DFT results

1. Ca4Cu3H12 (Im-3m): isotropic Eliashberg theory in PBEsol superconducting critical temperature T_c from the isotropic Eliashberg equations 0.4 K
2. ThBeSi (P6_3/mmc): isotropic Eliashberg theory in PBEsol superconducting critical temperature T_c from the isotropic Eliashberg equations 0.0 K
3. ScZrMoAl3 (R-3m): isotropic Eliashberg theory in PBEsol superconducting critical temperature T_c from the isotropic Eliashberg equations 0.1 K
4. Sc2Rh6C (Fm-3m): isotropic Eliashberg theory in PBEsol superconducting critical temperature T_c from the isotropic Eliashberg equations 0.0 K
5. LaRhIr2Ga2 (Cmmm): isotropic Eliashberg theory in PBEsol superconducting critical temperature T_c from the isotropic Eliashberg equations 4.4 K
6. Ca2RhH6 (Fm-3m): isotropic Eliashberg theory in r²SCAN superconducting critical temperature T_c from the isotropic Eliashberg equations 0.0 K
7. V3Re3OsSi (R-3m): isotropic Eliashberg theory in PBEsol superconducting critical temperature T_c from the isotropic Eliashberg equations 0.0 K
8. Ti2NbIn (P4/mmm): isotropic Eliashberg theory in PBEsol superconducting critical temperature T_c from the isotropic Eliashberg equations 2.6 K
9. MgHfSb (I4/mmm): isotropic Eliashberg theory in PBEsol superconducting critical temperature T_c from the isotropic Eliashberg equations 0.0 K
10. Zr6PtSb2 (P-62m): isotropic Eliashberg theory in PBEsol superconducting critical temperature T_c from the isotropic Eliashberg equations 0.2 K
11. LiAl7 (Fm-3m): isotropic Eliashberg theory in PBEsol superconducting critical temperature T_c from the isotropic Eliashberg equations 0.7 K
12. A15 Nb3Sn: isotropic Eliashberg theory in PBEsol superconducting critical temperature T_c from the isotropic Eliashberg equations 33.7 K [experiment: superconducting temperature 18 K (A15, approximate)]
13. LiRhIn2 (Fm-3m): isotropic Eliashberg theory in PBEsol superconducting critical temperature T_c from the isotropic Eliashberg equations 0.0 K
14. HfZnAl (Imma): isotropic Eliashberg theory in r²SCAN superconducting critical temperature T_c from the isotropic Eliashberg equations 0.0 K
15. KNi2Se2 (I4/mmm): isotropic Eliashberg theory in PBEsol superconducting critical temperature T_c from the isotropic Eliashberg equations 4.1 K [experiment: superconducting temperature 0.8 K (by heat capacity, on a powder)]
16. ThBeB (P-6m2): isotropic Eliashberg theory in PBEsol superconducting critical temperature T_c from the isotropic Eliashberg equations 6.7 K